Computed values

AgInTe2 [R3m] by DFT-r2SCAN (remark: doubtful; metallic, and in good metals electrons carry most of the heat; the lattice part leaves out scattering by electrons, so may be too high) -> lattice thermal conductivity along the c axis at 300 K 0.845 W/(m K); vs experiment: AgInTe2 (chalcopyrite, I-42d): thermal conductivity 0.015 W/(cm K)
SrMg2Ni9 [R-3m, No. 166] by DFT-r2SCAN -> quadrupole coupling size (Mg) 0.698 MHz, highest NQR line (Mg) 0.209 MHz
Sc6PSe5 [C2/m, No. 12] by DFT-r2SCAN -> interband ε2 (3 eV) 2.3, interband ε2 (5 eV) 8.7
NiPt [I41/amd, No. 141] by DFT-PBEsol -> density of states within about 0.2 eV of the Fermi level 1.456 states/eV per atom, mean Fermi velocity 2.515 10⁵ m/s, spin polarisation near the Fermi level -43.17 %, largest spin moment on one atom 0.658 μB, orbital moment of the most magnetic element -0.016 μB; vs experiment: Ni0.5Pt0.5 (alloy, Fm-3m): ordered moment 0.28 μB (for Ni, magnetic diffuse neutron scattering)
SrNiO3 [P63mc, No. 186], electrons as charge carriers by r2SCAN+U with spin–orbit coupling -> Seebeck coefficient at 600 K (doping 1e+18 per cm³) -801 μV/K, Seebeck coefficient at 600 K (doping 1e+19 per cm³) -602 μV/K, Seebeck coefficient at 600 K (doping 1e+20 per cm³) -404 μV/K, Seebeck coefficient at 600 K (doping 1e+21 per cm³) -210 μV/K
ordered zinc-blende In0.5Ga0.5As [P-4m2, No. 115], S_i migration, q = 0 by DFT-HSE06 -> migration barrier (within the (0 0 1) plane) 0.90 eV
LaSe2 [P21/c, No. 14], I at the Se position (ISe), 4e (0.5, 0.68, 0.38) by r2SCAN+rVV10 with HSE06 band edges (remark: further charges may be stable) -> transition level above valence band (+1/0) 0.67 eV, transition level below conduction band (+1/0) 0.01 eV
tetragonal KN3, positive charge carriers (holes) by HSE06 with spin–orbit coupling -> highest power factor over relaxation time (300 K) 9.2 ×10¹⁰ W/(m K² s), highest power factor over relaxation time (600 K) 24 ×10¹⁰ W/(m K² s), highest power factor over relaxation time (900 K) 33 ×10¹⁰ W/(m K² s)
LaRu4P4 [P4/mmm, No. 123] by DFT-r2SCAN -> formation energy -0.87 eV per atom
CoB4O7 [Cmcm] by r2SCAN+U -> hole mass (along b) 8.3 m_e, hole mass (along c) 20 m_e, hole mass (along a) 36 m_e
CaSc3 [P-6m2, No. 187] by DFT-r2SCAN -> permittivity at 633 nm (ε1) -2.4, permittivity at 633 nm (ε2) 19
C8H7Br3N2O3 [P-1, No. 2] by DFT-HSE06 -> calculated least direct gap 4.09 eV, calculated band gap with spin-orbit coupling 4.09 eV